crystal; space group; functional; result; measured
WBaN3; P1; HSE; "computed minimum direct energy gap 2.47 eV; computed fundamental gap including spin–orbit effects 2.19 eV; computed smallest direct gap including spin–orbit coupling (SOC) 2.33 eV"; -
ordered Cd0.5Zn0.5Se; R3m; r2SCAN+rVV10; computed minimum direct energy gap 1.18 eV; Cd0.5Zn0.5Se (alloy, F-43m): band gap = 2.1 eV (experimental value quoted from Adachi's 2009 compilation)
Gd2H2I3Br; P3m1; r2SCAN+rVV10; "computed minimum direct energy gap 2.74 eV; computed fundamental gap including spin–orbit effects 2.37 eV"; -
AmTlTe2; R-3m; HSE; computed minimum direct energy gap 1.15 eV; -
silicon disulfide (SiS2); P2_1/c; HSE; computed minimum direct energy gap 4.28 eV; -
PbSe2O5; P21/c; HSE; "computed minimum direct energy gap 4.46 eV; computed fundamental gap including spin–orbit effects 4.28 eV"; -
InYBa2Se5; Cmc2_1; GW (G0W0@r2SCAN); "computed minimum direct energy gap 2.52 eV; quasiparticle weight at the valence band maximum 0.77; renormalisation factor Z at the conduction-band minimum 0.80; computed fundamental gap including spin–orbit effects 2.42 eV; computed smallest direct gap including spin–orbit coupling (SOC) 2.42 eV"; band gap = 2.31 eV (powder, diffuse reflectance)
CdBiO2I; P2_1/m; HSE; "computed minimum direct energy gap 3.43 eV; computed fundamental gap including spin–orbit effects 2.83 eV; computed smallest direct gap including spin–orbit coupling (SOC) 3.02 eV"; CdBiO2I (alloy, I4/mmm): band gap = 2.52 eV (nanostructure, optical absorption edge)